crystal, symmetry, system, observed, functional, result
hexagonal zinc telluride (ZnTe), P63mc, -, ZnTe (F-43m): standard entropy = 78.2 J/(mol K) (298 K), GGA-PBEsol, S(298.15 K) 82.26 J/(mol K)
CeCr2B6, Immm, -, -, "a learned potential, quasi-harmonic to first order, at constant pressure, on a structure that the potential relaxed and DFT didn't", MLIP-predicted specific heat at constant pressure at room temperature 144.9 J/(mol K)
ordered CdTe0.25S0.75, Cm, -, -, GGA-PBEsol, average linear thermal expansion coefficient at room temperature 3.245 ppm/°C; Gruneisen gamma at room temperature 0.361; constant-pressure heat capacity at room temperature 47.12 J/(mol K); S(298.15 K) 79.46 J/(mol K)
Ba2HfO4, I4/mmm, -, -, PET-OMAD-S (machine-learned potential), lowest zone-center optical phonon frequency (negative if imaginary) 90.00 cm^-1; average linear thermal expansion coefficient at room temperature 9.394 ppm/°C; Gruneisen gamma at room temperature 1.462; constant-pressure heat capacity at room temperature 153.58 J/(mol K); S(298.15 K) 206.36 J/(mol K)
LaLuCo4, F-43m, -, -, "a learned potential, quasi-harmonic to first order, at constant pressure, on a structure that the potential relaxed and DFT didn't", MLIP-predicted specific heat at constant pressure at room temperature 147.0 J/(mol K)
cubic perovskite cesium cadmium fluoride (CsCdF3), Pm-3m, -, -, PET-OMAD-S (machine-learned potential), lowest zone-center optical phonon frequency (negative if imaginary) 74.05 cm^-1; average linear thermal expansion coefficient at room temperature 15.38 ppm/°C; Gruneisen gamma at room temperature 1.310; constant-pressure heat capacity at room temperature 118.35 J/(mol K); S(298.15 K) 184.85 J/(mol K)
CsIn3O5, Pnma, -, -, "PET-MAD, by thermodynamic integration", melting point predicted by a universal machine-learning interatomic potential 1743 K; heat of fusion by a universal potential 144.9 kJ/mol; solid-to-liquid volume change predicted by a foundation-model potential 14.0 %
rock-salt cesium fluoride (CsF), -, -, "linear thermal expansion coefficient = 32 10⁻⁶/K (295 K), Grüneisen parameter = 1.49 (298.15 K, thermodynamic), heat capacity = 51.1 J/(mol K) (298 K), standard entropy = 92.8 J/(mol K) (298 K)", GGA-PBEsol, average linear thermal expansion coefficient at room temperature 36.12 ppm/°C; Gruneisen gamma at room temperature 1.817; constant-pressure heat capacity at room temperature 51.54 J/(mol K); S(298.15 K) 93.40 J/(mol K)
wurtzite magnesium telluride (MgTe), -, -, -, PET-OMAD-S (machine-learned potential), lowest zone-center optical phonon frequency (negative if imaginary) 35.44 cm^-1; average linear thermal expansion coefficient at room temperature 1.057 ppm/°C; linear thermal expansion coefficient perpendicular to the c axis at room temperature 0.931 ppm/°C; CTE ∥ c at room temperature 1.309 ppm/°C; Gruneisen gamma at room temperature 0.098; constant-pressure heat capacity at room temperature 47.00 J/(mol K)
bcc vanadium (V), -, -, "linear thermal expansion coefficient = 8.3 10⁻⁶/K (bcc, 273 to 373 K), Grüneisen parameter = 1.324 (derived from tabulated expansion, bulk modulus, density and specific heat), heat capacity = 25 J/(mol K) (bcc), standard entropy = 28.91 J/(mol K) (bcc, 298.15 K)", GGA-PBEsol, average linear thermal expansion coefficient at room temperature 8.091 ppm/°C; Gruneisen gamma at room temperature 1.538; constant-pressure heat capacity at room temperature 24.59 J/(mol K); S(298.15 K) 30.01 J/(mol K)
Mg2Pb, Fm-3m, -, "linear thermal expansion coefficient = 21.5 10⁻⁶/K (298 K), heat capacity = 72.43 J/(mol K) (300 K), standard entropy = 119.2 J/(mol K) (cubic, 298 K)", GGA-PBEsol, average linear thermal expansion coefficient at room temperature 19.29 ppm/°C; Gruneisen gamma at room temperature 1.500; constant-pressure heat capacity at room temperature 73.50 J/(mol K); S(298.15 K) 114.18 J/(mol K)
villiaumite (sodium fluoride) (NaF), -, -, "linear thermal expansion coefficient = 36 10⁻⁶/K (293 K), Grüneisen parameter = 1.51 (NaCl structure, from thermal data), heat capacity = 46.85 J/(mol K) (298 K), standard entropy = 51.46 J/(mol K) (298.15 K)", GGA-PBEsol, average linear thermal expansion coefficient at room temperature 31.79 ppm/°C; Gruneisen gamma at room temperature 1.568; constant-pressure heat capacity at room temperature 47.20 J/(mol K); S(298.15 K) 51.24 J/(mol K)
TaMoN, P4/nmm, -, -, PET-OMAD-S (machine-learned potential), lowest zone-center optical phonon frequency (negative if imaginary) 119.2 cm^-1; average linear thermal expansion coefficient at room temperature 4.395 ppm/°C; Gruneisen gamma at room temperature 1.451; constant-pressure heat capacity at room temperature 61.44 J/(mol K); S(298.15 K) 66.42 J/(mol K)
PmCuOSe, P4/nmm, -, -, "PBEsol, harmonic, at constant volume", harmonic Cv(298 K) from PBEsol 90.0 J/(mol K)
HoZrN2, R-3m, -, -, "PBEsol, harmonic, at constant volume", harmonic Cv(298 K) from PBEsol 80.4 J/(mol K)
wurtzite zinc sulfide (ZnS), -, -, "linear thermal expansion coefficient = 6.2 10⁻⁶/K (wurtzite 2H, 298 K, average coefficient); ZnS (phase not stated): Grüneisen parameter = 0.75 (high-temperature value, thermal expansion), heat capacity = 11 cal/(mol K)", GGA-PBEsol, lowest zone-center optical phonon frequency (negative if imaginary) 69.06 cm^-1; average linear thermal expansion coefficient at room temperature 6.462 ppm/°C; linear thermal expansion coefficient perpendicular to the c axis at room temperature 6.775 ppm/°C; CTE ∥ c at room temperature 5.836 ppm/°C; Gruneisen gamma at room temperature 0.786; constant-pressure heat capacity at room temperature 45.20 J/(mol K)
KZnAs, P63/mmc, -, -, PET-OMAD-S (machine-learned potential), lowest zone-center optical phonon frequency (negative if imaginary) 45.87 cm^-1; average linear thermal expansion coefficient at room temperature 25.85 ppm/°C; linear thermal expansion coefficient perpendicular to the c axis at room temperature 12.96 ppm/°C; CTE ∥ c at room temperature 51.64 ppm/°C; Gruneisen gamma at room temperature 1.621; constant-pressure heat capacity at room temperature 74.76 J/(mol K)
lithium fluoride (LiF), -, -, "linear thermal expansion coefficient = 37 10⁻⁶/K (273 to 373 K), Grüneisen parameter = 1.5 (295 K, quoted experimental value), heat capacity = 9.994 cal/(mol K) (rock-salt), standard entropy = 35.9 J/(mol K) (cubic, 298 K)", GGA-PBEsol, average linear thermal expansion coefficient at room temperature 32.56 ppm/°C; Gruneisen gamma at room temperature 1.697; constant-pressure heat capacity at room temperature 42.56 J/(mol K); S(298.15 K) 35.72 J/(mol K)
Hf3BN, R-3m, -, -, "PET-OMAD, quasi-harmonic to first order, at constant pressure (on a structure that the potential relaxed and DFT didn't)", MLIP-predicted specific heat at constant pressure at room temperature 103.0 J/(mol K)
FeB-type manganese monoboride, -, "double counting: fixed, kelvin: 600", "MnB (Pnma): band gap = 0 eV (a metal, no gap), Sommerfeld coefficient = 5.48 mJ/(mol K²)", "PBEsol+DMFT at 600 K with a fixed double counting, paramagnetic", gap in the paramagnetic DMFT spectral function 0.0 eV; m*/m_band (DMFT) 3.2; DMFT Sommerfeld coefficient Cel/T per formula unit 21.6 mJ/(mol K²); largest PM-state long-lived site magnetic moment along one axis calculated with DMFT 1.3 μB; largest unscreened (instantaneous) local moment along one axis within DMFT 2.28 μB
LiCa3AsO6, R-3c, element: Ca, -, "a learned potential, harmonic, on a structure that the potential relaxed and DFT didn't", MLIP ratio of the top to the bottom of the first phonon gap (1 if gapless) 1; MLIP zero-point energy E_ZPE 68.5 meV atom⁻¹; vibrational entropy at 298 K by a learned potential 188 J/(mol K); Ca phonon band center (MLIP) 239 cm^-1; one-dimensional root-mean-square displacement of calcium at 298 K (MLIP) 0.071 Å
Na2AuAs, Cmcm, -, -, "r²SCAN, quasi-harmonic to first order, at constant pressure", r2SCAN isobaric heat capacity at room temperature 100.4 J/(mol K)
ThNI, P4/nmm, element: N, -, "PBEsol, harmonic", top-to-bottom frequency ratio of the lowest-lying gap in the PBEsol phonon spectrum (1 when there is no gap) 1.81; phonon zero-point energy (ZPE) with the PBEsol functional 41.5 meV atom⁻¹; phonon entropy at 298 K calculated with the PBEsol functional 102.9 J/(mol K); harmonic Cv(298 K) from PBEsol 65.1 J/(mol K); average N vibrational frequency (PBEsol) 472 cm^-1; PBEsol rms displacement of N along one axis at 298 K 0.090 Å
SrZn2N2, P-3m1, -, -, PET-OMAD-S (machine-learned potential), S(298.15 K) 124.55 J/(mol K)